Within r2SCAN, HgSiSe (space group P3m1, no. 156) (pressure: 1 GPa) is found to have a mean atomic volume of 22.7 Å³/atom.
BaCaAl4O8 (space group Pm, no. 6) (biaxially strained by -2.25% in the (100) plane) was studied in rigid-ion Morse (force field), where its mean atomic volume equals 10.8 Å³/atom.
AsSeCl (space group P3m1, no. 156) was studied in r²SCAN+D3(BJ), where its mean atomic volume equals 23.9 Å³/atom.
Br (space group Cmcm, no. 63) (spin-restricted) was studied in r²SCAN+rVV10, where its mean atomic volume equals 31.0 Å³/atom. As measured, Br (Cmce) has a volume of 33.99 Å³/atom (250 K, diffraction).
ScNi2 (space group Fd-3m, no. 227) (pressure: 5 GPa) was studied in r2SCAN, where its mean atomic volume equals 13.0 Å³/atom. In experiments on ScNi2 (Fd-3m) at ambient pressure, the volume is 13.84 Å³/atom (diffraction).
Within r²SCAN+SOC, ScHfP2 (space group P4/mmm, no. 123) is found to have a mean atomic volume of 18.2 Å³/atom.
HgZn3Te4 (space group I-42m, no. 121) was studied in r2SCAN, where its mean atomic volume equals 30.1 Å³/atom.
NbCoGa2 (space group P4/mmm) was studied in r2SCAN, where its mean atomic volume equals 14.0 Å³/atom.